cerium silicide (CeSi) (Pnma)
functional: vdW-DF3-opt2
spin moment per Ce atom: 0.64 μ_B

orthorhombic GdAlO<sub>3</sub>(100)/cubic Gd<sub>2</sub>O<sub>3</sub>(110) heterostructure, coincidence cell 2
functional: r2SCAN+rVV10 with HSE06 band edges
remark: 4f levels left out
band offset VBM(GdAlO<sub>3</sub>) − VBM(Gd<sub>2</sub>O<sub>3</sub>): -0.478 eV
band offset CBM(GdAlO<sub>3</sub>) − CBM(Gd<sub>2</sub>O<sub>3</sub>): 0.967 eV

intermetallic MgAuGa (P-62m), Vac<sub>Au</sub><sup>×</sup>, 1a position, fractional coordinates 0, 0, 0, gold-rich environment
functional: DFT (r2SCAN)
unrelaxed defect formation energy: 1.71 eV

Ag3Zn12Ga (P4/mmm)
functional: DFT (r2SCAN)
electric field gradient V<sub>zz</sub> at Ga: 1.07 ×10²¹ V/m²
Ga quadrupolar asymmetry parameter η<sub>Q</sub>: 0.00
Ga NQCC (absolute value): 4.44 MHz
highest nuclear quadrupole resonance frequency of gallium: 2.22 MHz

intermetallic BaMgInGa<sub>2</sub> (I-4m2)
functional: DFT (r2SCAN)
electric field gradient V<sub>zz</sub> at Ba: 5.63 ×10²¹ V/m²
Ba quadrupolar asymmetry parameter η<sub>Q</sub>: 0.00
Ba NQCC (absolute value): 32.1 MHz
highest nuclear quadrupole resonance frequency of barium: 16.1 MHz
electric field gradient V<sub>zz</sub> at Mg: -1.19 ×10²¹ V/m²
Mg quadrupolar asymmetry parameter η<sub>Q</sub>: 0.00

Cd<sub>3</sub>Zn<sub>2</sub>S<sub>4</sub>Te (Imm2), Zn<sub>Cd</sub><sup>×</sup> (site 1 of 3), simulation box of 30 atoms
functional: M06-HF
theoretical width of the largest electronic gap close to E<sub>F</sub>: 6.193 eV
theoretical energy gap between occupied and unoccupied states: 6.193 eV

intermetallic Mg<sub>2</sub>Y<sub>3</sub>Sn (P-3m1), biaxially strained by +2.4% in the (0001) plane, cell otherwise fixed
functional: SevenNet-0 (machine-learned potential)
E<sub>strained</sub> − E<sub>unstrained</sub>: 9.980 meV/atom
average of the two in-plane principal stresses (tension taken as positive): 2.324 GPa

Ba3LaNb3O12 (R3m)
functional: DFT (r2SCAN)
average Ba Bader charge: 1.59 e
average La Bader charge: 2.22 e
average Nb Bader charge: 2.80 e
average O Bader charge: -1.28 e

AgBC<sub>4</sub>P<sub>2</sub>N<sub>2</sub> (Cmm2)
functional: DFT (r2SCAN)
direction-averaged optical dielectric constant: 3.015
orientationally averaged refractive index in the long-wavelength limit: 1.736

zinc selenide (ZnSe) (P6<sub>3</sub>/mmc)
functional: DFT (PBEsol)
min. optical phonon freq. at Γ (imag. as negative): 51.50 1/cm

AgInSeS (Cc)
functional: r2SCAN + SOC
remark: The undoped crystal's own electrons and holes change the coefficient by 10 μV/K or more up to 10¹⁹ per cm³ at 900 K, and the second set's often at heavier doping and lower temperature too. Those values, of which some even have their sign reversed, hang on the gap, and on giving electrons and holes the same relaxation time. r2SCAN usually makes a gap too narrow. HSE06 gives these bands a gap of 1.22 eV
thermoelectric power of the undoped crystal along its lowest-resistivity direction at 600 K: -374 uV/K
thermoelectric power of the undoped crystal along its lowest-resistivity direction at 900 K: -270 uV/K
intrinsic Seebeck coefficient along the second most conductive axis at 600 K: -429 uV/K
intrinsic Seebeck coefficient along the second most conductive axis at 900 K: -282 uV/K
intrinsic thermopower along the third most conductive direction at 600 K: -426 uV/K
intrinsic thermopower along the third most conductive direction at 900 K: -289 uV/K

titanium nitride (Ti<sub>2</sub>N) (R-3m), with the lattice vectors of Mo<sub>2</sub>N
functional: DFT (r2SCAN)
average DOS within approximately ±0.2 eV of the Fermi level: 0.946 states/eV per atom
average v<sub>F</sub>: 2.608 10⁵ m/s
orientationally averaged unscreened plasma frequency: 4.312 eV
in-plane Drude plasma frequency: 4.128 eV
free-carrier plasma energy in the c direction: 4.660 eV
ρ × λ (directional average): 8.209 10⁻¹⁶ Ω m²

InAlS2 (C2/m)
functional: r2SCAN+rVV10
⟨ω<sub>ph</sub>⟩: 230 1/cm
Debye temperature from the mean phonon frequency: 441 K
largest gap in the vibrational density of states (VDOS): 22 1/cm
zero-point vibrational energy: 42.7 meV/atom
mass-specific isochoric heat capacity at 298 K: 0.425 J/(g K)

a-Si<sub>0.62</sub>Al<sub>0.38</sub>O<sub>x</sub>
functional: r2SCAN+rVV10
remark: a learned potential made the glass
density ρ: 2.33 g/cm³

spinel ZnAl<sub>2</sub>S<sub>4</sub>(110) on orthorhombic YAlO<sub>3</sub>(100)
functional: r2SCAN+rVV10
ideal work of separation: 1.12 J/m2
shortest interatomic distance across the interface: 1.73 Å
interfacial dipole: 0.69 eV

intermetallic Ba<sub>4</sub>Au (I4<sub>1</sub>/amd)
functional: DFT (r2SCAN)
theoretical energy band gap: 0.00 eV

magnesium carbide (Mg<sub>2</sub>C) (Fm-3m), 600 K
functional: DFT (r2SCAN)
lattice heat conductivity: 14 W m⁻¹ K⁻¹
isotopically pure κ<sub>ph</sub>: 15 W m⁻¹ K⁻¹
phonon thermal conductivity for a grain size of 100 nm: 12 W m⁻¹ K⁻¹
lattice heat diffusivity: 4.9 mm²/s
volumetric specific heat at constant volume: 2.93 MJ/(m³ K)
heat-capacity-weighted anharmonic phonon linewidth as a percentage of frequency: 6.2

HoNiSb (F-43m)
functional: DFT (r2SCAN)
per-axis rms displacement of Ho atoms from equilibrium at 298 K: 0.070 Å
per-axis rms displacement of Ni atoms from equilibrium at 298 K: 0.081 Å
per-axis rms displacement of Sb atoms from equilibrium at 298 K: 0.068 Å

silver manganese fluoride (Ag<sub>6</sub>MnF<sub>12</sub>) (R-3)
functional: r2SCAN+U
electric field gradient V<sub>zz</sub> at Ag: 2.48 ×10²¹ V/m²
Ag quadrupolar asymmetry parameter η<sub>Q</sub>: 0.44
electric field gradient V<sub>zz</sub> at Mn: 0.20 ×10²¹ V/m²
Mn quadrupolar asymmetry parameter η<sub>Q</sub>: 0.00
Mn NQCC (absolute value): 1.61 MHz
highest nuclear quadrupole resonance frequency of manganese: 0.482 MHz

Fr2TcCl6 (Fm-3m)
functional: r2SCAN+rVV10
average Fr Bader charge: 0.89 e
average Tc Bader charge: 1.72 e
average Cl Bader charge: -0.58 e

Cu2InSeS2 (Cc)
functional: hybrid DFT (HSE06)
theoretical E<sub>gap</sub> with SO coupling: 0.00 eV

intermetallic YAuIn<sub>2</sub> (I4/mmm)
functional: DFT (r2SCAN)
bulk modulus K: 73 GPa

delafossite AgInO2 (R-3m), +0.8% biaxial strain in the (11-20) plane
functional: DFT (r2SCAN)
volume per atom: 14.9 Å3/atom
lab value: unstrained AgInO2 (R-3m): volume = 14.63 Å³/atom (diffraction)

Cd2Hg2ZnS5 (I-4m2), -1.5% biaxial strain in the (001) plane, other dimensions held
functional: DFT (PBEsol)
min. optical phonon freq. at Γ (imag. as negative): 24.20 1/cm

Mo<sub>x</sub>Pt<sub>1−x</sub>S<sub>2</sub> (x = 0.85) (R3m), random alloy
functional: r2SCAN+rVV10
average magnitude of the local Mo spin moment (atomic spheres): 0.10 μ_B

cerium ytterbium sulfide (CeYb<sub>3</sub>S<sub>6</sub>) (P2<sub>1</sub>/m)
functional: r2SCAN+rVV10
net spin moment: 0.20 μB/atom

intermetallic MgRuSn<sub>4</sub> (I4/mcm)
functional: DFT (r2SCAN)
a-axis plasma energy: 1.7 eV
plasma frequency ω<sub>p</sub> along c: 3.5 eV

In2Se3-oct on SnS
functional: r2SCAN+rVV10 with HSE06 band edges
remark: unreliable, as it has next to no gap; this method failed a lab check: barrier for holes
band offset VBM(SnS) − VBM(In<sub>2</sub>Se<sub>3</sub>-oct): 1.07 eV

silver bismuth selenide (Ag<sub>3</sub>BiSe<sub>4</sub>) (I-42m)
functional: r2SCAN+rVV10
shear elastic modulus: 8.2 GPa
Young's modulus (Y): 23.3 GPa
Poisson's ratio (μ): 0.43
density ρ: 6.34 g/cm³
bulk modulus B: 52.5 GPa
universal elastic anisotropy (A<sub>U</sub>): 1.6

MoN2 (P-6m2)
functional: PET-MAD-S 1.6 (machine-learned potential)
remark: without LO-TO splitting
maximum zone-center phonon frequency (no LO-TO splitting): 1097 1/cm

yttrium bismuth oxide (Y<sub>6</sub>BiO<sub>12</sub>) (R-3), N<sub>O</sub> (4-fold site), 8.33% N substitution
functional: r2SCAN+D3(BJ)+SOC
average DOS within approximately ±0.4 eV of the Fermi level: 0.010 states/eV per atom

intermetallic Y<sub>12</sub>Pd<sub>6</sub>Al (Im-3)
functional: DFT (r2SCAN)
elastic stiffness constant C<sub>11</sub>: 103 GPa
elastic stiffness constant C<sub>12</sub>: 42.9 GPa
elastic stiffness constant C<sub>44</sub>: 21.4 GPa